{"compound": "orthorhombic CaSr5", "space_group": "Pmmn, No. 59", "method": "r2SCAN", "E_above_hull [meV per atom]": 16, "cohesive energy of the solid [eV/atom]": 1.83, "electronic density of states at the Fermi level N(EF) [per eV per atom]": 0.87, "bare electronic specific heat coefficient γ [mJ/(mol K²)]": 12.30, "theoretical density [g cm⁻³]": 2.43}
{"compound": "Ca2CuGe3", "space_group": "Pmm2", "method": "r2SCAN", "E_above_hull [meV per atom]": 40, "cohesive energy of the solid [eV/atom]": 3.84, "electronic density of states at the Fermi level N(EF) [per eV per atom]": 0.27, "bare electronic specific heat coefficient γ [mJ/(mol K²)]": 3.84, "theoretical density [g cm⁻³]": 4.65}
{"compound": "Rh2PtCu", "space_group": "I-4m2", "method": "r2SCAN", "E_above_hull [meV per atom]": 39, "cohesive energy of the solid [eV/atom]": 5.17, "electronic density of states at the Fermi level N(EF) [per eV per atom]": 0.75, "bare electronic specific heat coefficient γ [mJ/(mol K²)]": 7.04, "theoretical density [g cm⁻³]": 14.16, "ΔEf with SOC [eV/atom]": -0.053}
{"compound": "tetragonal La2Ni4P3", "space_group": "I-4m2, No. 119", "method": "r2SCAN", "E_above_hull [meV per atom]": 61, "cohesive energy of the solid [eV/atom]": 5.08, "electronic density of states at the Fermi level N(EF) [per eV per atom]": 0.28, "bare electronic specific heat coefficient γ [mJ/(mol K²)]": 5.94, "theoretical density [g cm⁻³]": 6.84}
{"compound": "Gd5CuBi3", "space_group": "P63/mcm", "method": "r2SCAN+rVV10", "E_above_hull [meV per atom]": 0.0, "cohesive energy of the solid [eV/atom]": 4.53, "electronic density of states at the Fermi level N(EF) [per eV per atom]": 0.36, "bare electronic specific heat coefficient γ [mJ/(mol K²)]": 7.65, "theoretical density [g cm⁻³]": 10.03, "ΔEf with SOC [eV/atom]": -0.821}
{"compound": "monoclinic In3Pt7", "space_group": "C2/m, No. 12", "method": "r2SCAN", "E_above_hull [meV per atom]": 38, "cohesive energy of the solid [eV/atom]": 5.14, "electronic density of states at the Fermi level N(EF) [per eV per atom]": 0.51, "bare electronic specific heat coefficient γ [mJ/(mol K²)]": 12.0, "theoretical density [g cm⁻³]": 17.21, "ΔEf with SOC [eV/atom]": -0.409}
{"compound": "monoclinic C2O6SrTl", "space_group": "C2/c, No. 15", "method": "r2SCAN", "E_above_hull [meV per atom]": 79, "cohesive energy of the solid [eV/atom]": 5.38, "electronic density of states at the Fermi level N(EF) [per eV per atom]": 0.11, "bare electronic specific heat coefficient γ [mJ/(mol K²)]": 2.6, "theoretical density [g cm⁻³]": 4.94, "ΔEf with SOC [eV/atom]": -1.746}
{"compound": "Mo3NiB3", "space_group": "Cmcm", "method": "r2SCAN", "E_above_hull [meV per atom]": 0.0, "cohesive energy of the solid [eV/atom]": 6.24, "electronic density of states at the Fermi level N(EF) [per eV per atom]": 0.35, "bare electronic specific heat coefficient γ [mJ/(mol K²)]": 5.74, "theoretical density [g cm⁻³]": 8.78}
{"compound": "hexagonal CuInSm", "space_group": "P-62m, No. 189", "method": "r2SCAN", "E_above_hull [meV per atom]": 0.0, "electronic density of states at the Fermi level N(EF) [per eV per atom]": 0.50, "bare electronic specific heat coefficient γ [mJ/(mol K²)]": 3.57, "theoretical density [g cm⁻³]": 8.37}
{"compound": "tetragonal RhSi3Sr", "space_group": "I4mm, No. 107", "method": "r2SCAN", "E_above_hull [meV per atom]": 0.0, "cohesive energy of the solid [eV/atom]": 4.87, "electronic density of states at the Fermi level N(EF) [per eV per atom]": 0.34, "bare electronic specific heat coefficient γ [mJ/(mol K²)]": 4.05, "theoretical density [g cm⁻³]": 5.04}
{"compound": "UNiGa5", "space_group": "P4/mmm", "method": "r2SCAN", "E_above_hull [meV per atom]": 0.0, "cohesive energy of the solid [eV/atom]": 3.88, "electronic density of states at the Fermi level N(EF) [per eV per atom]": 0.48, "bare electronic specific heat coefficient γ [mJ/(mol K²)]": 7.84, "theoretical density [g cm⁻³]": 8.86, "ΔEf with SOC [eV/atom]": -0.413, "experiment": "Sommerfeld coefficient = 21 mJ/(mol K²) (at low temperatures, from the heat capacity, on a single crystal)"}
{"compound": "Ag2CoSn3Se8", "space_group": "R-3m", "method": "r2SCAN", "E_above_hull [meV per atom]": 4, "cohesive energy of the solid [eV/atom]": 3.24, "electronic density of states at the Fermi level N(EF) [per eV per atom]": 0.20, "bare electronic specific heat coefficient γ [mJ/(mol K²)]": 6.7, "theoretical density [g cm⁻³]": 6.14, "ΔEf with SOC [eV/atom]": -0.350}
{"compound": "hexagonal Ag2YZn3", "space_group": "P6/mmm, No. 191", "method": "r2SCAN", "E_above_hull [meV per atom]": 14, "cohesive energy of the solid [eV/atom]": 2.66, "electronic density of states at the Fermi level N(EF) [per eV per atom]": 0.44, "bare electronic specific heat coefficient γ [mJ/(mol K²)]": 6.24, "theoretical density [g cm⁻³]": 7.74}
{"compound": "monoclinic Ba7Pt3Sr", "space_group": "Cm, No. 8", "method": "r2SCAN+rVV10", "E_above_hull [meV per atom]": 11, "cohesive energy of the solid [eV/atom]": 3.82, "electronic density of states at the Fermi level N(EF) [per eV per atom]": 0.57, "bare electronic specific heat coefficient γ [mJ/(mol K²)]": 14.9, "theoretical density [g cm⁻³]": 5.19, "ΔEf with SOC [eV/atom]": -0.523}
{"compound": "monoclinic As6FeNi", "space_group": "C2/m, No. 12", "method": "r2SCAN", "E_above_hull [meV per atom]": 0.0, "cohesive energy of the solid [eV/atom]": 3.52, "electronic density of states at the Fermi level N(EF) [per eV per atom]": 0.012, "bare electronic specific heat coefficient γ [mJ/(mol K²)]": 0.24, "theoretical density [g cm⁻³]": 6.69}
{"compound": "orthorhombic B2GaTi2", "space_group": "Cmmm, No. 65", "method": "r2SCAN", "E_above_hull [meV per atom]": 69, "cohesive energy of the solid [eV/atom]": 5.73, "electronic density of states at the Fermi level N(EF) [per eV per atom]": 0.32, "bare electronic specific heat coefficient γ [mJ/(mol K²)]": 3.80, "theoretical density [g cm⁻³]": 5.56}
{"compound": "Gd2OsB6", "space_group": "Pbam", "method": "r2SCAN", "E_above_hull [meV per atom]": 0.0, "cohesive energy of the solid [eV/atom]": 6.57, "electronic density of states at the Fermi level N(EF) [per eV per atom]": 0.05, "bare electronic specific heat coefficient γ [mJ/(mol K²)]": 1.17, "theoretical density [g cm⁻³]": 9.60, "ΔEf with SOC [eV/atom]": -0.642}
{"compound": "NiAu8Zn2", "space_group": "C2/m", "method": "r2SCAN", "E_above_hull [meV per atom]": 49, "cohesive energy of the solid [eV/atom]": 3.24, "electronic density of states at the Fermi level N(EF) [per eV per atom]": 0.37, "bare electronic specific heat coefficient γ [mJ/(mol K²)]": 9.5, "theoretical density [g cm⁻³]": 16.38, "ΔEf with SOC [eV/atom]": -0.070}
{"compound": "tetragonal Ba4OPd2", "space_group": "I4/mmm, No. 139", "method": "r2SCAN", "E_above_hull [meV per atom]": 79, "cohesive energy of the solid [eV/atom]": 3.81, "electronic density of states at the Fermi level N(EF) [per eV per atom]": 0.64, "bare electronic specific heat coefficient γ [mJ/(mol K²)]": 10.50, "theoretical density [g cm⁻³]": 5.75}
{"compound": "GeAs", "space_group": "R3m", "method": "r2SCAN+rVV10", "E_above_hull [meV per atom]": 20, "cohesive energy of the solid [eV/atom]": 3.60, "electronic density of states at the Fermi level N(EF) [per eV per atom]": 0.02, "bare electronic specific heat coefficient γ [mJ/(mol K²)]": 0.10, "theoretical density [g cm⁻³]": 5.08, "experiment": "GeAs (tetragonal high-pressure phase (distorted NaCl), quenched, I4mm): density = 6.1 g/cm³ (X-ray density)"}
{"compound": "CsCl-type DyZn", "method": "r2SCAN", "E_above_hull [meV per atom]": 0.0, "electronic density of states at the Fermi level N(EF) [per eV per atom]": 1.06, "bare electronic specific heat coefficient γ [mJ/(mol K²)]": 5.00, "theoretical density [g cm⁻³]": 8.50, "net moment of the non-4f electrons [μB per formula unit]": 0.13}
{"compound": "tetragonal Li4O4Ta", "space_group": "I4/m, No. 87", "method": "r2SCAN", "E_above_hull [meV per atom]": 105, "cohesive energy of the solid [eV/atom]": 5.22, "electronic density of states at the Fermi level N(EF) [per eV per atom]": 0.03, "bare electronic specific heat coefficient γ [mJ/(mol K²)]": 0.63, "theoretical density [g cm⁻³]": 4.77, "ΔEf with SOC [eV/atom]": -2.368}
{"compound": "orthorhombic Mo6Nb3TaW2", "space_group": "Immm, No. 71", "method": "r2SCAN", "E_above_hull [meV per atom]": 51, "cohesive energy of the solid [eV/atom]": 6.49, "electronic density of states at the Fermi level N(EF) [per eV per atom]": 0.45, "bare electronic specific heat coefficient γ [mJ/(mol K²)]": 12.8, "theoretical density [g cm⁻³]": 11.86, "ΔEf with SOC [eV/atom]": -0.076}
{"compound": "orthorhombic Ga6V6Zr", "space_group": "Immm, No. 71", "method": "r2SCAN", "E_above_hull [meV per atom]": 96, "cohesive energy of the solid [eV/atom]": 4.21, "electronic density of states at the Fermi level N(EF) [per eV per atom]": 0.55, "bare electronic specific heat coefficient γ [mJ/(mol K²)]": 16.8, "theoretical density [g cm⁻³]": 6.68}